crystal & symmetry & system & functional & remark & net spin moment [Bohr magnetons per atom] & lab value \\
\hline
RuFeBr$_6$ & Cm & - & r2SCAN+U+rVV10 & - & 0.00 & - \\
Be$_2$Si$_2$C$_3$ & I-4m2 & - & r2SCAN & - & 0.00 & - \\
Gd3AlO6 & Cmc21 & - & r2SCAN+rVV10 & the magnetic order is undecided & 0.70 & - \\
CrInZn$_2$S$_5$ & I4$_1$22 & - & r2SCAN+rVV10 & - & 0.00 & - \\
ordered SnSb$_{0.5}$As$_{1.5}$ & Immm & - & LDA & - & 0.00 & - \\
HoCoB5O10 & P21/c & - & r2SCAN+U & 4f moments left out; the magnetic order is undecided & 0.18 & - \\
Cs2Pu3O8(TeO3)2 & P-1 & - & r2SCAN & - & 0.10 & - \\
Ga$_7$Ni$_3$ & Im-3m & - & r2SCAN & - & 0.00 & - \\
bcc niobium & - & - & revTPSS & - & 0.00 & - \\
KBa2ReO6 & P21/c & - & r2SCAN & - & 0.00 & - \\
MoTiN$_2$ & P-6m2 & - & r2SCAN & - & 0.00 & - \\
Cu$_4$Gd$_4$Fr$_2$S$_9$ & C2/m & - & r2SCAN & - & 0.00 & - \\
Cu$_3$PdLa$_4$ & Pm & - & r2SCAN & - & 0.00 & - \\
PuNpSr$_2$N$_4$ & P2/m & - & r2SCAN & - & 0.88 & - \\
V$_2$TiSb & P4$_2$/mmc & - & r2SCAN & - & 0.00 & - \\
MnSn4 & I4/mmm & - & r2SCAN+rVV10 & - & 0.70 & - \\
CoFeSb$_6$ & C2/m & - & r2SCAN & - & 0.00 & - \\
V$_2$UNa$_3$S$_6$ & C2/m & - & r2SCAN & - & 0.58 & - \\
HgS & Pnma & - & r2SCAN+D4 & - & 0.00 & - \\
VAlLa$_3$S$_7$ & P6$_3$ & - & r2SCAN & - & 0.00 & - \\
AgMnSc$_2$C & P4/mmm & - & PBEsol & not the ground state & 0.28 & - \\
CuAuPt$_4$Co$_2$ & P4mm & biaxially strained by -1.5% in the (110) plane & PBEsol & - & 0.62 & - \\
Fe$_2$Sr$_2$OS$_2$F$_2$ & I4/mmm & - & r2SCAN & - & 0.00 & - \\
CoI$_2$O$_6$ & P2$_1$ & (100) surface plane, thickness t = 10.8 Å & r2SCAN & - & 0.33 & - \\
Pt$_3$Co & Pm-3m & - & PBEsol & - & 0.68 & saturation moment per atom 0.7 μB \\
triclinic ZnMnHg₂S₂Se₂ & P1, #1 & (001) in-plane biaxial strain of -1.5% & PBEsol & - & 0.00 & - \\
ZnMg$_2$Sb$_2$ & P3m1 & - & r2SCAN & - & 0.00 & - \\
Nb$_3$Se$_4$ & P6$_3$/m & - & r2SCAN & - & 0.00 & - \\
YCoNiGe2 & I-4m2 & - & r2SCAN & - & 0.29 & - \\
K2Na2Bi2Si2O7(CO3)2 & C2 & - & r2SCANh & - & 0.00 & - \\
FeCo4Pt & P6/mmm & - & r2SCAN & - & 1.80 & - \\
InAlHfO5 & P-1 & - & r2SCAN+rVV10 & - & 0.00 & - \\